VMnP2O7 (C2); r2SCAN+U shifted to the HSE06 gap; index of refraction at 589 nm for light polarized 22° from the c-axis 1.72; RI at 589 nm (vibration direction 34° from a) 1.74; nb(589 nm) 1.76
SiB3 (Imma); r2SCAN; relative change in cell parameter a (%) for a relative volume change of 1% 0.40; percent change in lattice parameter b per 1% change in volume 0.30; percent change in lattice parameter c per 1% change in volume 0.30
Sn4NiIr (P4/mmm); HSE06 (remark: without LO-TO splitting); highest-frequency Γ mode without LO–TO splitting 189 cm⁻¹
SnCuDy3Se7 (P63); r2SCAN; Dy phonon band center 90 cm⁻¹; Cu phonon band center 133 cm⁻¹; Sn phonon band center 148 cm⁻¹; Se phonon band center 144 cm⁻¹
krauskopfite (BaSi2O4(OH)2·2H2O); r2SCAN; convex hull distance ΔE_hull 0.0 meV per atom; cohesive energy 4.88 eV/atom; density 3.11 g/cm3 [observed: density 3.1 g/cm³ (krauskopfite, calculated from X-ray cell)]
Bi2EuO4At (P4/mmm); r2SCAN; net spin moment 0.00 μ_B/atom
Fe4Ti3HfSb4 (I-42m); r2SCAN; atomic volume 18.3 Å^3/atom
PaSc2Rb2Te6 (C2/m); r2SCAN+rVV10; electron effective mass me* at 4° from a 0.96 mₑ; conduction-band effective mass along b 1.4 mₑ; me* (4° from c*) 2.4 mₑ
InAuHf (F-43m); r2SCAN; modulus of elasticity in shear 59.8 GPa; tensile modulus 155 GPa; Poisson's ratio σ 0.29; density 12.3 g/cm3; bulk modulus of elasticity 125 GPa; universal anisotropic index 0.24
Bi3AuS5 (C2/m); r2SCAN+rVV10; elastic stiffness constant C46 -1.7 GPa
AgRh2Y3 (P4/mmm), fixed Sc3Rh2Ag cell; r2SCAN; density of states N(E) averaged over approximately EF ± 0.2 eV 0.516 states/eV per atom; Drude plasma energy ħω_p averaged over directions 5.271 eV; bare in-plane plasma frequency ωp,ab 5.557 eV; intraband plasma frequency ωp (E ∥ c) 4.644 eV; ⟨ρλ⟩ (orientational average) 11.34 10⁻¹⁶ Ω m²; basal-plane ρλ 9.846 10⁻¹⁶ Ω m²
Hf5Sc5Ge6 (Amm2), (101) slab; r2SCAN; surface energy 1.59 J m⁻²
tetragonal TiSrO3 (I4/mcm), substitutional sulfur impurity at the oxygen site (S_O) (6-fold site), on 1 of 24 sublattice sites; SOGGA; calculated largest energy gap near the Fermi level 1.554 eV; calculated occupied-unoccupied gap 1.554 eV [observed: undoped TiSrO3 (perovskite, I4/mcm): band gap 3.22 eV (single crystal, 8 K, photoluminescence)]
La2IrZn3 (Cm); r2SCAN; Drude plasma frequency 3.28 eV; vF,rms 3.95 ×10⁵ m/s; ρ0 × λ 19.4 ×10⁻¹⁶ Ω m²; minimum unscreened plasma frequency 2.66 eV; maximum plasma energy ħω_p 4.08 eV; resistivity × MFP along the best axis 13.9 ×10⁻¹⁶ Ω m²
CrSrF5 (C2/c); r2SCAN+U; abs(CQ) for Cr 22.8 MHz; position of the highest-frequency peak in the chromium NQR spectrum 12.8 MHz
Sn4NiBa3 (Pmmn); r2SCAN; ρλ product along the least favorable axis 45.3 ×10⁻¹⁶ Ω m²
BiSbGe2O7 (C2); SevenNet-l3i5 (machine-learned potential); atomic volume 15.1 Å^3/atom
NaAuI4O12 (P1), gold vacancy defect (Vac_Au), in equilibrium with the competing phases the host would decompose into; r2SCAN with HSE06 band edges (remark: further charges may be stable); defect formation energy at the valence band maximum (q = -3) 9.37 eV
GaRhZr (P63/mmc); r2SCAN; imaginary part of the interband dielectric function at 0.5 eV 75; imaginary part of the interband dielectric function at 0.75 eV 61; imaginary part of the interband dielectric function at 1 eV 33; imaginary part of the interband dielectric function at 1.25 eV 24; imaginary part of the interband dielectric function at 1.5 eV 20; imaginary part of the interband dielectric function at 2 eV 16
Cs3Ba2NpSe6 (C2/m); r2SCAN+rVV10; convex hull distance ΔE_hull 22 meV per atom; cohesive energy 4.10 eV/atom; density 5.14 g/cm3; spin-orbit-corrected formation energy per atom -1.774 eV/atom
NdPr2LaN4 (P2/m); r2SCAN (remark: 4f levels left out); convex hull distance ΔE_hull 6 meV per atom; density 7.24 g/cm3
Ni4ZrHf2Sb4 (I-42m); r2SCAN; root-mean-square displacement of antimony along the c axis at 298 K 0.067 Å; Sb RMS displacement ⊥ c at 298 K 0.069 Å
Ag4TiSe4 (I-42m); PBEsol; a-axis length 6.079 Å; unit cell dimension c 11.61 Å; density 6.156 g/cm3; nearest-neighbor distance averaged over all atoms 2.516 Å
rock-salt YN (Fm-3m); r2SCAN; large-polaron binding energy for holes 63 meV; large-polaron binding energy for electrons 44 meV